DFT results

compound; symmetry; system; theory; result; experiment
monoclinic Sc6CN2; C2/m; (20-1) surface; the study of adsorption in HSE06+D4 (starting from r2SCAN's structures); "E_ads(H) from HSE06+D4 -1.52 eV; E_ads(N) from HSE06+D4 -2.53 eV; E_ads(H) − E_ads(N) (HSE06+D4) 1.01 eV"; -
trigonal BaBi2O6; P-31m; in the unit cell of SrBi2O6; SCAN0; calculated minimum direct energy gap 3.730 eV; unstrained BaBi2O6 (P-31m): band gap = 2.6 eV (powder, 295 K, diffuse reflectance)
Sb3O4F; P2/c; -; r²SCAN; "convex hull distance ΔE_hull 15 meV atom⁻¹; E_coh per atom 4.06 eV atom⁻¹; density 5.64 g/cm3; SOC-corrected formation energy -1.566 eV atom⁻¹"; -
monoclinic C17H17NO; P21; -; r2SCAN+rVV10; "m_e* along b 3.5 m_e; electron mass 4° off the a-axis 7.6 m_e; electron m* at 4° relative to the a–b plane normal 21 m_e"; -
trigonal Ac2O3 (actinium oxide); P-3m1; -; HSE; "calculated minimum direct band gap 5.21 eV; calculated band gap with SOC 4.80 eV; calculated smallest same-k valence-to-conduction gap with SOC 5.16 eV"; -
CaPtTeO6; P312; at 600 K; r²SCAN; "median v_g (heat carriers, lowest-κ direction) 1.6 km/s; median relaxation time of heat-carrying phonons along the lowest-κ direction 8.1 ps"; -
rhombohedral RuIrF6; R-3; 300 K; r²SCAN; "cubic-to-harmonic force ratio in percent at classical thermal displacements 17; Γ_4ph as a percentage of Γ_total for heat-carrying phonons 10; percentage of lattice thermal conductivity from wave-like tunnelling 2"; -
macedonite (lead titanate); -; Pb(4f) photoemission peak, reference: lead, in space group 225; r²SCAN; "electron binding energy with the valence band edge E_v taken as zero 136.69 eV; core-level shift (CLS) -0.21 eV; initial-state term of the binding energy shift ΔE_B -1.73 eV; screening contribution to the core-level shift 1.53 eV"; -
trigonal RbK2H3; P-3m1; -; r²SCAN; "density of states effective mass for electrons 1.2 m_e; effective density of states for electrons at T = 300 K 3.2e+19 cm^-3; energy difference between the first and second conduction bands 1.16 eV; effective mass (holes) 1.6 m_e; hole DOS effective mass 5.1 m_e; hole effective density of states (Nv) at 300 K 2.9e+20 cm^-3"; -
triclinic Lu4Zr3O12; P1; F dopant on an O site, Wyckoff site 1a, x = 0.07, y = 0.6, z = 0.9; r2SCAN with HSE06 band edges; "zero-phonon transition energy for hole capture by the q = 0 defect 4.62 eV; relaxation energy E_rel (hole capture, initial charge 0) 1.11 eV; average vibrational quantum for hole capture by a center of charge 0 54 meV; Huang–Rhys factor S (lower bound, hole capture, q = 0) 20.5; classical energy barrier for hole capture by multiphonon emission at charge 0 2.79 eV; peak emission energy E_em for hole capture at charge 0 (if radiative) 3.51 eV"; -
tetragonal NaAuF4 (sodium tetrafluoroaurate); I4/mcm; -; r²SCAN; minimum optical phonon frequency ω_min at the Γ point (imaginary modes negative) 59.68 1/cm; -
MgCd3Te4; I-42m; -; r²SCAN; formation energy per atom -0.69 eV atom⁻¹; -
Tl4PoSe5; I4/m; -; r2SCAN+rVV10; D(E_F) with spin-orbit interaction 0.49 per eV per atom; -
monoclinic Sn2Ge7Si; Cm; -; r²SCAN; mean atomic volume 24.7 Å³/atom; -
AgZnInSe3; Cm; at 300 K; r2SCAN+rVV10; "phonon thermal conductivity in the a direction inside one 100 nm grain 0.83 W m⁻¹ K⁻¹; b-axis κ_ph within one 100 nm crystallite 1.4 W m⁻¹ K⁻¹; κ_L ∥ c (within one 100 nm grain) 0.76 W m⁻¹ K⁻¹"; -
monoclinic BiAuO2; P21/m; -; r²SCAN; "dimensionless Fröhlich coupling strength for electrons 1.44; polaron binding energy E_pol (electron) 45 meV; electron-polaron mass m_pol 0.45 m_e; α_h 2.52; E_b (hole polaron) 81 meV; hole polaron effective mass 1.8 m_e"; -